Calculated properties

Formula, Symmetry, Case, Theory, Remark, Result, observed
Br6I3LiNa2, #12, -, DFT (PBEsol), doubtful, total (electronic + ionic) dielectric constant 9.7, -
Sr2Bi2O7 (strontium bismuth oxide), #74, "Ba incorporated on the Sr sublattice (site 1 of 2), 1 out of 8", r2SCAN meta-GGA, -, energy of substitution 0.50 eV, -
WV3S8 (tungsten vanadium sulfide), #187, constrained to the WMo3S8 lattice, HSE06+D3(BJ), without LO-TO splitting, highest-frequency Γ mode without LO–TO splitting 490 cm-1, -
chalcopyrite CuGaSe2, I-42d, -, r2SCAN meta-GGA, -, compression modulus 70 GPa, bulk modulus 71 GPa (chalcopyrite)
intermetallic Ba2Al7Sn, #115, -, optB88-vdW, -, DOS within ~0.2 eV of EF 0.272 states/eV per atom, -
TlMnHfS3 (thallium manganese hafnium sulfide), #63, -, r2SCAN meta-GGA, -, S 3p PDOS per atom integrated over occupied states 4.7; S 3p-band center vs. EF (occupied states) -4.52 eV, -
ScGa7N8 (scandium gallium nitride), #8, Eu incorporated on the Sc sublattice, r2SCAN with HSE06 band edges, -, "zero-phonon line for electron capture in charge state +1 2.82 eV; relaxation energy E_rel (electron capture, initial charge +1) 0.26 eV; mean phonon energy Eph for capture of an electron by the +1 charge state 75 meV; classical barrier for nonradiative electron capture in the +1 charge state 6.42 eV; emission peak energy for radiative electron capture in charge state +1 2.56 eV; free-to-bound emission linewidth at 300 K (electron capture in charge state +1) 0.34 eV", -
Ba2CrO4 (barium chromium oxide), #62, -, r2SCAN+U shifted to the HSE06 gap, -, static index of refraction (electronic only) 1.94; high-frequency dielectric constant 3.78; 589 nm refractive index 1.99; static electronic birefringence 0.078; optical anisotropy Δn (589 nm) 0.087; Abbe value 26, -
K3U2NpO9 (potassium uranium neptunium oxide), #164, -, r2SCAN+U, -, calculated band gap 1.63 eV, -
intermetallic YNi4Pt8, #139, -, r2SCAN meta-GGA, -, density of states at the Fermi level 0.91 per eV per atom, -
Ag(111) on BaO(110) (rock salt structure), -, -, r2SCAN+rVV10, this method failed a lab check: a work of adhesion's change between two substrates, interfacial cleavage energy 0.80 J m-2; W_adh (upper limit 2 × metal surface energy) 0.80 J m-2; equilibrium wetting angle θeq 111 degrees, -
Ni3Bi4, C2/m, -, r2SCAN meta-GGA, -, density of states at the Fermi level with spin-orbit coupling 0.60 per eV per atom, -
NaLiS (sodium lithium sulfide), #216, -, DFT-LDA, -, me* 0.32 m0, -
Ag2LiPSe4, #82, constrained to the LiAg2SbSe4 lattice, evGW0@r2SCAN, -, calculated direct band gap 2.262 eV, -
Gd2O14S2Te2Zn, #2, -, HSE06 hybrid DFT, -, calculated band gap 5.79 eV, -
eulytite (bismuth orthosilicate), -, -, r2SCAN meta-GGA, -, mean onsite force constant of the bismuth atoms 222 N/m; mean onsite force constant of the silicon atoms 697 N/m; mean onsite force constant of the oxygen atoms 264 N/m, -
gallium(III) antimonide, -, gallium–antimony divacancy, r2SCAN meta-GGA, v_Sb can rearrange into a lower defect, binding energy Eb for V_{Ga}[3−] + V_{Sb}[+] → (V_{Ga}–V_{Sb})[2−] (energy released on pairing) 1.53 eV, -
YGaIrO6, P-31c, -, r2SCAN meta-GGA, -, maximum phonon wavenumber 744 cm-1; phonon band center 366 cm-1; Debye characteristic temperature from the first moment of the phonon spectrum 703 K; maximum phonon gap 31 cm-1; phonon zero-point energy EZP 68.1 meV atom⁻¹; cV(298 K) 0.379 J/(g K), -
CdSiS3, R-3, on the lattice of ZnSiS3, HSE06+D3, -, lowest optical phonon frequency at Γ (imaginary shown as negative) 62.52 cm-1, -
Al2GeMgN4, #121, -, r2SCAN meta-GGA, -, rms deviation of nitrogen atoms from their equilibrium positions along one axis at 0 K 4.8 pm; rms deviation of nitrogen atoms from their equilibrium positions along one axis at 300 K 6.1 pm; rms deviation of magnesium atoms from their equilibrium positions along one axis at 0 K 4.7 pm; rms deviation of magnesium atoms from their equilibrium positions along one axis at 300 K 6.5 pm; rms deviation of aluminum atoms from their equilibrium positions along one axis at 0 K 4.2 pm; rms deviation of aluminum atoms from their equilibrium positions along one axis at 300 K 5.7 pm, -
W5N6 (tungsten nitride), #193, -, r2SCAN meta-GGA, -, 400–700 nm absorption cross section per volume of a sphere in water in the small-particle limit 12 μm²/μm³; 700–1350 nm absorption cross section per volume of a sphere in water in the small-particle limit 3.0 μm²/μm³, -
intermetallic Lu5Pt3, #193, -, r2SCAN meta-GGA, -, mean net atomic charge of Lu from Bader analysis 1.40 e; mean net atomic charge of Pt from Bader analysis -2.33 e, -
vanadium diboride, #166, constrained to the CrB2 lattice, MACE-MPA-0 (machine-learned potential), -, lowest optical phonon frequency at Γ (imaginary shown as negative) 282.8 cm-1, -
Pm-3m CoAl(110) on Pm-3m VTc(110), -, -, r2SCAN+rVV10, -, work of separation (WoS) 4.68 J m-2; d_min (film–substrate) 2.31 angstrom; Φ(film) − Φ(substrate) 0.174 eV, -
intermetallic Ti2Ir2GaAl, #187, -, r2SCAN meta-GGA, -, E_f -0.81 eV atom⁻¹, -
intermetallic BaPd2Ga2Al, #63, -, r2SCAN meta-GGA, -, compression modulus 88 GPa, -
Ba2CdGa2O6 (barium cadmium gallium oxide), #12, -, MACE-MPA-0 (machine-learned potential), -, lowest optical phonon frequency at Γ (imaginary shown as negative) -49.95 cm-1, -
CdSSe (Se content 43.75%)/Zn0.9375Cd0.0625S0.3125Te0.6875 interface on InP(001), -, -, HSE06 + SOC, -, conduction band offset ΔEc (positive if lower in the first layer) 0.907 eV; valence band offset ΔEv (positive if lower in the second layer) -0.908 eV; calculated bandgap of the first layer 1.697 eV; calculated bandgap of the second layer 1.696 eV, -
CN4Ti5, #71, -, r2SCAN meta-GGA, -, "free-carrier plasma energy without interband screening 6.69 eV; minimum principal-axis bare plasma energy ħω_p,min 6.39 eV; lowest plasmon frequency 12.51 eV; −Re(ε)/Im(ε) at a wavelength of 633 nm 1.4; solar absorptivity of the opaque material 34 %; visible light transmittance of a 10 nm film 69 %", -
olivine cadmium orthogermanate, -, -, SCAN, -, V/N 13.7 Å3/atom, volume 13.54 Å³/atom (diffraction)
CdHg3Te4, Amm2, -, PBEsol+D3, -, V/N 32.7 Å3/atom, -
BaCaFeF7 (barium calcium iron fluoride), #13, "(001) surface, terminated by 3 F, with Ba beneath, from the bulk band edges", HSE06 hybrid DFT, -, conduction band minimum below the vacuum level 3.05 eV, -